DFT results

Compound; Symmetry; Case; Functional; Mean atomic volume [Å3/atom]; experiment
MoNiZn; F-43m, #216; -; r2SCAN meta-GGA; 14; -
B4AsN3; P-43m, #215; -; DFT (PBEsol); 8; -
Y2Ni17; R-3m, #166; -; r2SCAN meta-GGA; 12; -
AlB3N4; P-43m; -; PET-OMat-S (machine-learned potential); 7; -
Ra2FeO3I; P4/nmm, #129; -; r2SCAN+U; 22; -
diamond cubic Sn; -; -; GFN1-xTB (tight binding); 34; volume = 34.19 Å³/atom (diffraction)
alpha-Zr2N2S; -; external pressure of 4 GPa; WC; 14; Zr2N2S (P-3m1) at ambient pressure: volume = 14.43 Å³/atom (diffraction)
beta-ZrI2; -; -; r2SCAN+rVV10; 32; volume = 31.73 Å³/atom (diffraction)
rocksalt LiF; -; -; DFT (PBEsol); 8; volume = 8.17 Å³/atom (diffraction)
LiPb2Sn; Fm-3m, #225; -; PET-OMat-S (machine-learned potential); 28; -
blue gold (AuIn2); -; -0.8% isotropic strain within the (001) plane; PET-OMat-S (machine-learned potential); 24; unstrained AuIn2 (Fm-3m): volume = 22.91 Å³/atom (diffraction)
La4CuFe3O12; P-1, #2; -; PBE+U; 12; -
PtGeS; P213, #198; -; HSE06 hybrid DFT; 17; -
ThPtGe; P63/mmc, #194; -; r2SCAN meta-GGA; 22; -
BaPd3Zn2; P6/mmm, #191; -; r2SCAN meta-GGA; 19; -
Hf2Pd; I4/mmm, #139; +0.5% isotropic strain within the (001) plane; SevenNet-0 (machine-learned potential); 20; unstrained Hf2Pd (I4/mmm): volume = 19.48 Å³/atom (diffraction)
KPd2AlO6; P-31m, #162; -; r2SCAN+rVV10; 15; -
LiGe2N3; Cmc21, #36; -; r2SCAN+rVV10; 11; -
AgCuI2; P4/nmm, #129; -; optB86b-vdW; 28; -
ordered Rb0.5Li0.5YS2; R-3m, #166; -; r2SCAN+rVV10; 23; -
Sm2NbN3; P-3m1, #164; -; DFT (PBE); 14; -
perovskite BaUO3; Pnma, #62; -; r2SCAN+rVV10; 17; -
GdAuAl4Ge2; R-3m; -; r2SCAN meta-GGA; 20; -
WMoGe; R3m, #160; -; PET-OMat-S (machine-learned potential); 16; -
Y2Fe9Al8; R-3m; -; r2SCAN meta-GGA; 15; -
α-Zr; -; external pressure of 4.5 GPa; EAM (force field); 22; Zr (P63/mmc) at ambient pressure: volume = 23.28 Å³/atom (diffraction)
La2MgRu3; R-3m; -; r2SCAN meta-GGA; 20; -
La2YSe3Cl3; P-62m, #189; -; DFT (PBE); 24; -
Y2ScSi2; P4/mbm, #127; -; r2SCAN meta-GGA; 22; -
beta-SrCN2; -; +1.6% isotropic strain within the (0001) plane; PET-OMAD-S (machine-learned potential); 17; unstrained SrCN2 (R-3m): volume = 17.12 Å³/atom (293 K, diffraction)
SrCuGe; P63/mmc, #194; -; r2SCAN meta-GGA; 23; -
Cs2CdPb4; C2, #5; -; r2SCAN+rVV10; 47; -